When NiCoSn₄ (I422) is calculated with PET-OMat-S (machine-learned potential), the shear modulus (Hill average) is 43.18 GPa, the Young's modulus (Hill average) is 111.7 GPa, the elastic constant C11 is 163.6 GPa, the elastic constant C12 is 45.99 GPa, the elastic constant C13 is 57.71 GPa and the elastic constant C33 is 162.3 GPa.
We ran DFT (r2SCAN) on a (101̄0) slab of ReB₃ (rhenium triboride) (P6̄m2) and found that its surface energy is 3.11 J/m².
We ran DFT (r2SCAN) on a neutral Cl-on-Br antisite defect in Tl₂WCl₄Br₂ (C2/m) (36-site supercell) and found that its density of states within about 0.4 eV of the Fermi level is 0.797 states/eV per atom.
We ran DFT (LDA) on Mg2Hg2ZnS5 (R3m) and found that its mean electron effective mass is 0.09 electron masses.
We ran DFT (r2SCAN) on Ca₃AlAs₃ (Pnma) (at T = 300 K) and found that its lattice thermal conductivity (a) is 1.8 W/(m K), its lattice thermal conductivity (b) is 3.7 W/(m K) and its lattice thermal conductivity (c) is 1.5 W/(m K).
We ran DFT (r2SCAN) on Sr₈Cu₈O₁₇ (C2/m) and found that its mean Bader basin volume (Sr) is 15.5 Å³, its mean Bader basin volume (Cu) is 11.5 Å³ and its mean Bader basin volume (O) is 12.5 Å³.
When Cu2WO4 (P-1) is calculated with DFT (r2SCAN), the energy above hull is 54 meV/atom, the cohesive energy is 5.36 eV/atom, the density is 7.10 g/cm³ and the formation energy with spin-orbit coupling is -1.480 eV/atom.
When Ba₄Bi₂O₉ (P1̄) is calculated with GW (G0W0 from r²SCAN), the calculated band gap is 2.54 eV.
We ran DFT (r2SCAN) on LaAl(PO₄)₂ (P3̄) and found that its nearest neighbours (P–O) is 1.53 Å, its nearest neighbours (Al–O) is 1.87 Å and its nearest neighbours (La–O) is 2.65 Å.
We ran DFT (r2SCAN) on Sr₂YbSbO₆ (P2₁/c) (at T = 300 K) and found that its median free path (heat carriers) is 30 nm, its median speed (heat carriers) is 2.9 km/s and its median lifetime (heat carriers) is 10 ps.
When Sc migration by the vacancy mechanism in BiScS3 (R3c) (charge: 3, path: the easiest that leads in all three directions) is calculated with r²SCAN on a learned potential's paths, the migration barrier in all three directions by its own sites alone is 2.55 eV.
When HgPoI (C2/m) is calculated with r²SCAN+rVV10, the formation energy is -0.20 eV per atom.
When Sr₂Ag₄Sn₃Ge (P4̄m2) is calculated with DFT (r2SCAN), the electrons per atom (filled shells, Ag 4d) is 9.8, the band centre from the Fermi level (filled shells, Ag 4d) is -5.12 eV, the electrons per atom (filled shells, Sn 5s) is 1.6, the band centre from the Fermi level (filled shells, Sn 5s) is -7.32 eV, the electrons per atom (filled shells, Sn 5p) is 3.3 and the band centre from the Fermi level (filled shells, Sn 5p) is -2.31 eV.
We ran hybrid DFT (HSE06) on Cu₄SnSb (R3̄m) and found that its lowest optical phonon at the zone centre (negative if imaginary) is -40.07 cm⁻¹.
Experiment gives Ir on ZnO a Schottky barrier for electrons of 0.69 eV ((000-1) face, high defect density, remote oxygen plasma cleaned, ideality factor 1.58, I-V). When Ir (001)/ZnO (101̄0) (wurtzite type) is calculated with r²SCAN+rVV10 with HSE06 band edges, the electron barrier is 0.48 eV.
Experimentally, Fe2TiSi (full Heusler L2_1, Fm-3m) has a band gap of 0.4 eV (film, 300 K, optical absorption). When Fe₂TiSi (Fm3̄m) is calculated with r²SCAN+SOC, the r2SCAN gap with the coupling is 0.77 eV.
When ZrPdCuAl (F4̄3m) is calculated with DFT (r2SCAN), the unscreened plasma energy of free electrons is 3.84 eV, the lowest plasmon is 14.74 eV, the interband onset is 0.42 eV, the plasmonic quality −ε1/ε2 at 633 nm is 0.08, the sunlight absorbed by an opaque piece is 49 % and the daylight through a 10 nm film is 36 %.
We ran DFT (r2SCAN) on the (110) Ti₃Se₄ surface (C2/m) (Se-terminated, with Ti and Se beneath) and found that its tensile surface stress averaged over directions is 0.5 N/m.
We ran r²SCAN+U on Sr₂FeGaO₅ (Cmc2₁) and found that its nearest neighbours (Ga–O) is 1.81 Å, its nearest neighbours (Fe–O) is 1.87 Å and its nearest neighbours (Sr–O) is 2.50 Å.
We ran DFT (r2SCAN) on Y₂Cu₂O₂SeS (P4mm) and found that its electron Frohlich coupling is 1.18, its electron polaron binding is 44 meV, its electron polaron mass is 0.43 m_e, its hole Frohlich coupling is 2.13, its hole polaron binding is 82 meV and its hole polaron mass is 1.5 m_e.
We ran r²SCAN+rVV10 on Tl₂PdCl₄ (P4/mmm) and found that its mean electron effective mass is 0.94 electron masses.
We ran r²SCAN+rVV10 on TlNbCl₆ (C2/c) and found that its shear modulus is 10 GPa and its Young's modulus is 25 GPa.
When (HfO₂)₀.₇₁(Nb₂O₅)₀.₂₉ glass is calculated with r²SCAN+rVV10 (remark: a learned potential made the glass), the electronic dielectric constant is 4.58 and the static dielectric constant is 23.7.
We ran DFT (r2SCAN) on Bi2MgPdO6 (P21/c) and found that its bulk modulus is 98 GPa.
When Mo0.25W0.75Te2 on ZrSe2 is calculated with r²SCAN+rVV10 with HSE06 band edges (remark: unreliable, as it has next to no gap), the electron barrier from the lower sheet into the upper is 1.15 eV.
We ran DFT (r2SCAN) on RhPdGa2 (P4/mmm) and found that its states at the Fermi level per eV per atom of its element (Rh 4d) is 0.52, its states at the Fermi level per eV per atom of its element (Pd 4d) is 0.22, its states at the Fermi level per eV per atom of its element (Ga 4s) is 0.13 and its states at the Fermi level per eV per atom of its element (Ga 4p) is 0.20.
When La₂AgS₄ (P2₁/c) is calculated with DFT (r2SCAN), the elastic constant (C44) is 22.3 GPa, the elastic constant (C55) is 29.4 GPa, the elastic constant (C66) is 29.2 GPa, the elastic constant (C15) is -6.2 GPa, the elastic constant (C25) is 5.3 GPa and the elastic constant (C35) is 2.9 GPa.
We ran r²SCAN+SOC on AcTeBr (Pnma) and found that its valence spin splitting is 0.00 meV, its valence spin splitting coefficient α is 0.00 eV Å, its conduction spin splitting is 0.00 meV and its conduction spin splitting coefficient α is 0.00 eV Å.
We ran r²SCAN+rVV10 on Ca₃Ag₄Bi₄ (Immm) and found that its plasma frequency is 2.83 eV, its rms Fermi velocity is 6.09 ×10⁵ m/s, its resistivity times mean free path is 39.2 ×10⁻¹⁶ Ω m², its lowest plasma frequency is 1.76 eV, its highest plasma frequency is 3.52 eV and its resistivity times mean free path along best axis is 27.1 ×10⁻¹⁶ Ω m².
When SmBi₂O₄I (P4/mmm) (at T = 300 K) is calculated with DFT (r2SCAN), the lattice thermal conductivity within one 100 nm grain (a) is 6.0 W/(m K), the lattice thermal conductivity within one 100 nm grain (b) is 6.0 W/(m K) and the lattice thermal conductivity within one 100 nm grain (c) is 0.74 W/(m K).
When MnSO₄ (manganese sulfate) (Pmn2₁) is calculated with r²SCAN+U, the hole mass (along a) is 3.1 m_e, the hole mass (along b) is 15 m_e and the hole mass (along c) is 18 m_e.
We ran HISS on LaNiO6Br (P312) (remark: not the ground state) and found that its calculated band gap is 4.27 eV.